First-principles data

Formula; Symmetry; System; Functional; Result; lab value
yellow-phase SnCsI3; #62; -; AM05; "cell length a 10.767 Å; lattice constant b 4.752 Å; unit cell dimension c 17.891 Å"; a = 10.35, b = 4.763, c = 17.684 Å (300 K, X-ray diffraction, on the paper's own axes)
monoclinic PdPtS4; #14; iodine-on-sulfur substitution (next to 2 Pd and 1 S), 6.25% I; r2SCAN+rVV10; "cell length a 8.195 Å; lattice constant b 5.446 Å; unit cell dimension c 5.564 Å; average bond length at the dopant site (3 nearest neighbors) 2.704 Å; change in cell volume per atom 5.643 %"; -